Calculated properties

r²SCAN+U gives trigonal KCoPt2O6(0001) (P-31m) (spin polarisation off) a surface ionization potential of 3.1 eV.
r²SCAN+rVV10 gives Sn(101) on NaN3(01-12) a shortest interatomic distance across the interface of 2.97 Å and an interface dipole Δ of 0.45 eV.
HSE06 + spin-orbit coupling predicts that electron carriers in monoclinic K2Hg3Ge2S8 (C2) has a peak relaxation-time-normalized power factor at 300 K of 2.8 ×10¹⁰ W/(m K² s), a peak relaxation-time-normalized power factor at 600 K of 7.5 ×10¹⁰ W/(m K² s) and a peak relaxation-time-normalized power factor at 900 K of 13 ×10¹⁰ W/(m K² s).
DFT (r2SCAN) predicts that HoNiGa4 (Cmcm) has an intraband plasma frequency of 4.83 eV, a Fermi velocity vF (rms) of 7.09 ×10⁵ m/s, a product of resistivity and mean free path of 16.1 ×10⁻¹⁶ Ω m², a lowest plasma frequency ωp of 3.62 eV, a Drude plasma energy (maximum over directions) of 5.57 eV and a product of resistivity and electron mean free path along the most favourable axis of 12.8 ×10⁻¹⁶ Ω m².
r²SCAN+U predicts that rhombohedral Hg2NiTeO6 (R-3) has a mean combined spin moment of each Ni atom and the polarization it induces of 2 μB.
DFT (r2SCAN) predicts that monoclinic Ti3Ni2Pd2Sb4 (Pm) has an antimony 5s occupation number per atom of 1.6, a band center ε_5s − EF of occupied Sb states of -10.36 eV, an antimony 5p occupation number per atom of 3.7 and a band center ε_5p − EF of occupied Sb states of -3.85 eV.
r²SCAN with HSE06 band edges predicts that Cu vacancy in Sr2CuO2Br (R-3m) (in the growth that favours it most) has an energy of defect formation with the Fermi level at the gap centre of 1.51 eV.
DFT (r2SCAN) predicts that monoclinic Ca2LaSbO6 (Pc) (remark: signs depend on the cell's orientation) has a Pockels coefficient r62 of 0.83 pm/V, a Pockels coefficient r53 of 0.46 pm/V, a Pockels coefficient r33 of -0.41 pm/V and a Pockels coefficient r21 of 0.12 pm/V.
r²SCAN+U predicts that hexagonal CsPuO2(CO3) (P63/mmc) has an E_form of -2.5 eV/atom.
hybrid DFT (HSE06) gives orthorhombic Zr6FeCd5 (Immm) (at a pressure of 2 GPa) a computed bandgap of 0.0 eV.
r²SCAN + spin-orbit coupling gives hole transport in monoclinic Ca3WO6 (C2/m) (remark: The holes are so heavy that they may hop rather than move in bands, which the calculation assumes) a peak relaxation-time-normalized power factor at 300 K of 19 ×10¹⁰ W/(m K² s), a peak relaxation-time-normalized power factor at 600 K of 23 ×10¹⁰ W/(m K² s) and a peak relaxation-time-normalized power factor at 900 K of 24 ×10¹⁰ W/(m K² s).
HSE06 + spin-orbit coupling gives 2H-CaGe2 a ratio of a-axis electrical conductivity to relaxation time at 300 K without doping of 52 ×10¹⁸ per Ω m s, a ratio of a-axis electrical conductivity to relaxation time at 600 K without doping of 53 ×10¹⁸ per Ω m s, a ratio of a-axis electrical conductivity to relaxation time at 900 K without doping of 56 ×10¹⁸ per Ω m s, a σcc/τ at zero doping and T = 300 K of 51 ×10¹⁸ per Ω m s, a σcc/τ at zero doping and T = 600 K of 53 ×10¹⁸ per Ω m s and a σcc/τ at zero doping and T = 900 K of 55 ×10¹⁸ per Ω m s.
DFT (r2SCAN) gives rhombohedral MgAu4Zn2Sn (R-3m) a resistivity–mean free path product along the worst axis of 10.4 ×10⁻¹⁶ Ω m².
r²SCAN + spin-orbit coupling predicts that monoclinic LiSr2Al(CN2)4 (C2/c) has a r2SCAN gap with SOC of 4.00 eV.
Boltzmann equation in r²SCAN, with Te's mass set to 79 predicts that tetragonal BaTe3 (P-421m) (temperature: 300, mass of: Te, mass: 79.0) has a κl,avg (300 K, BTE, r2SCAN, mass of one element modified) of 0.69 W/mK, a r2SCAN Boltzmann-transport lattice thermal conductivity κl along the best-conducting direction at 300 K after mass substitution on one element of 0.79 W/mK, a lowest directional κL at 300 K (r2SCAN, phonon BTE, mass of one element altered) of 0.64 W/mK, a ratio of κph along the most conductive direction to that along the least conductive at 300 K with one element assigned a different mass (Boltzmann transport, r²SCAN meta-GGA) of 1.24, a direction-averaged κL at 300 K without isotope scattering (r2SCAN phonon BTE, modified atomic mass for one element) of 0.69 W/mK and a r²SCAN BTE mode-averaged phonon linewidth normalized by frequency at 300 K with mass substitution on one element of 4.29 %.
DFT (r2SCAN) gives tetragonal Hf2FeCo (P4/mmm) a R at λ = 450 nm of 50 %, a R at λ = 550 nm of 48 %, a R at λ = 633 nm of 45 % and a R at λ = 650 nm of 44 %.
DFT (r2SCAN) predicts that hexagonal BaAlGe(11-22) (P-6m2) has a γ_surf of 0.7 J m-2.
DFT (r2SCAN) predicts that cubic Cu6SnWSe8 (F-43m) has a slope of Eg versus pressure of 24.5 meV/GPa, a computed volume deformation potential of the band gap aV of -1.30 eV and a bulk modulus B of 53.0 GPa.
DFT (r2SCAN) gives orthorhombic CaPdSn (Pnma) a Bader volume averaged over Ca sites of 14.2 Å3, a Bader volume averaged over Pd sites of 26.7 Å3 and a Bader volume averaged over Sn sites of 27.1 Å3.
r²SCAN+rVV10 predicts that Zr(0001) on ZrSiSe(001) has a work of separation per unit area of 2.20 J m-2, a shortest interatomic distance across the interface of 2.55 Å and a contact potential difference Φ(Zr) − Φ(ZrSiSe) of -0.52 eV.
DFT (r2SCAN) predicts that hexagonal Li3As (P63/mmc) has an average volume per atom of 16 Å³ per atom. Experimentally, Li3As (P63/mmc) has a volume of 16.27 Å³/atom (diffraction).
DFT (r2SCAN) gives cubic YScMg4 (F-43m) an unscreened free-carrier plasma energy ħω_p of 3.90 eV, a lowest plasmon excitation energy of 11.34 eV, a plasmonic quality factor −ε1/ε2 at 633 nm of 0.07, a solar-weighted absorptance of an optically thick sample of 36 %, a visible light transmission (VLT) through a 10 nm film of 34 % and an average interband ε₂ between 800 and 2500 nm of 37.
DFT (r2SCAN) gives tetragonal Rh12Ir3Cu (P4/mmm) a width of the energy range where the principal components of Re ε differ in sign of 0.00 eV and an average interband ε₂ between 800 and 2500 nm of 104.
DFT (r2SCAN) predicts that orthorhombic LiO2 (Immm) has a net magnetization of 0.0 μB/atom.
DFT (r2SCAN) predicts that PdAu2Sn4 (C2/m) has a density of states at the Fermi level of 0.33 per eV per atom.
DFT (PBEsol) gives orthorhombic TiCoCu (Cmcm) an average volume per atom of 12 Å³ per atom.
DFT (r2SCAN) predicts that tetragonal ZrCo2Si2(101) (I4/mmm) (top layer a half layer of Zr, then Co) has a γ_surf of 2.8 J m-2.
DFT (r2SCAN) predicts that tetragonal CaMg2Pt2 (I4/mmm) has a partial DOS of Ca 3d states at EF per eV and Ca atom of 0.20 and a partial DOS of Pt 5d states at EF per eV and Pt atom of 0.17.
hybrid DFT (HSE06) gives rhombohedral Sc8SiTe4Se3 (R-3m) a computed bandgap of 0.0 eV.
DFT (r2SCAN) predicts that orthorhombic VCoRuIr (Pmmm) has an ε1 at 633 nm of -7.0 and an imaginary dielectric function ε2(633 nm) of 49.
r²SCAN+rVV10 gives rhombohedral KAg2ScCl6 (R3) an E_above_hull of 40 meV/atom, a crystal binding energy relative to isolated atoms of 3.65 eV/atom and a ρ of 3.36 g/cm^3.
DFT (r2SCAN) predicts that Sc2InAl (I4/mmm) has a density of states at the Fermi level of 0.53 per eV per atom.